Calculated properties

Zr5Pb3As (space group P63/mcm)
functional: r²SCAN
colour CIELAB (L*): 75
colour CIELAB (a*): 3
colour CIELAB (b*): 4
colour CIELAB (C*): 5

CaAu₂F₈ (space group P4/mcc)
functional: r²SCAN
electron density of states mass: 2.4 m_e
effective density of conduction states at 300 K: 9.4e+19 per cm³
distance to the next conduction band: 0.06 eV
hole mass: 3.8 m_e
hole density of states mass: 6.4 m_e
effective density of valence states at 300 K: 4e+20 per cm³

Ni5AuSe8 (space group F-43m)
functional: r²SCAN
net moment: 0.10 μB per atom

CuZnMnSnSe₄ (space group I4̄)
functional: r2SCAN+rVV10
volume: 24.6 Å³ per atom

CuAu2VTe4 (space group P-42m), temperature: 600, bands: hse06, carriers: holes, doping: 19
functional: strained cells' stresses (r2SCAN)
longitudinal modulus, as AMSET was given it: 53 GPa

3R-copper indium oxide
functional: HSE06+D3
remark: without LO-TO splitting
top optical phonon: 696 cm⁻¹
lab value: highest zone-centre phonon 678 cm⁻¹ (3-layer polytype, powder, Raman)

BaLa₂Ge₂S₈ (space group Cc)
functional: r2SCAN+rVV10 and r2SCAN
remark: signs depend on the cell's orientation
piezoelectric stress coefficient (e11): 0.07 C/m²
piezoelectric stress coefficient (e12): -0.04 C/m²
piezoelectric stress coefficient (e13): -0.01 C/m²
piezoelectric stress coefficient (e15): -0.13 C/m²
piezoelectric stress coefficient (e24): 0.15 C/m²
piezoelectric stress coefficient (e26): 0.08 C/m²

orthorhombic PtSi (space group Pnma)
functional: r²SCAN
energy of formation: -0.69 eV per atom
lab value: formation enthalpy -120 kJ/mol, or -0.62 eV/atom (298.15 K)

silver selenide (space group Cmcm)
functional: HSE
calculated least direct gap: 1.41 eV
calculated band gap with spin-orbit coupling: 1.38 eV
lab value: Ag2Se (P212121): band gap 0.2 eV (polycrystal); Ag2Se (β, orthorhombic, P212121): band gap 0.15 eV (bulk)

Sr₃Cu₂O₅ (space group Immm), absolute temperature 300 K
functional: r²SCAN
frequency below which heat is carried (50%): 77 cm-1
frequency below which heat is carried (90%): 218 cm-1

CaTi2O4-type iron(II,III) oxide, (001) face, FeO-terminated, with O beneath, from the bulk band edges
functional: r2SCAN+U
surface electron affinity: 4.51 eV

half-Heusler ScNiBi (space group F-43m)
functional: r²SCAN
mean electron mass: 0.73 electron masses

RbNa₄Ag₃F₁₂ (space group Im3̄)
functional: HSE
calculated gap of one spin: 4.05 eV

Ba₅(BO₃)₃F (space group Pnma), absolute temperature 300 K
functional: r²SCAN
median free path (heat carriers): 11 nm
median speed (heat carriers): 1.9 km/s
median lifetime (heat carriers): 6.4 ps

LiSc₂TaO₆ (space group R3)
functional: r²SCAN
energy above hull: 44 meV/atom
cohesive energy: 6.82 eV/atom
density: 5.38 g/cm³
formation energy with spin-orbit coupling: -3.357 eV/atom

primitive tetragonal YRh₄B₄, (100) face, terminated by half a plane of Rh, with B beneath
functional: r²SCAN
outer atoms move out from slab middle (Rh): -0.06 Å

La₄Pd₃Al (space group Pmm2)
functional: r²SCAN
width of hyperbolic range: 0.00 eV
mean interband ε2 from 800 to 2500 nm: 40

ReSTe (space group F4̄3m)
functional: GGA-PBEsol
remark: without LO-TO splitting
top optical phonon: 445 cm⁻¹

Fe₃Si(110) grown on ZnSnAs₂(110)
functional: r2SCAN+rVV10
shortest distance across: 2.37 Å
interface dipole: 0.36 eV

Pb₉O₄Br₁₀ (space group P4/n)
functional: HSE
calculated least direct gap: 3.71 eV
calculated band gap with spin-orbit coupling: 3.05 eV
calculated least direct gap with spin-orbit coupling: 3.12 eV

Ga₇P₅As₂ (space group R3m)
functional: PBE0+SOC
volume: 21.0 Å³ per atom

C₁₅H₉ClN₄O (space group P1̄)
functional: HSE
calculated least direct gap: 2.71 eV
calculated band gap with spin-orbit coupling: 2.67 eV

WFeSi (space group Pnma)
functional: r2SCAN + SOC
orbital moments (spins along b, Fe): 0.117 μB
orbital moments (spins along a, Fe): 0.081 μB

Ca₂AuIn (space group P4/mmm)
functional: rev-vdW-DF2
lowest optical phonon at the zone centre (negative if imaginary): 71.61 cm⁻¹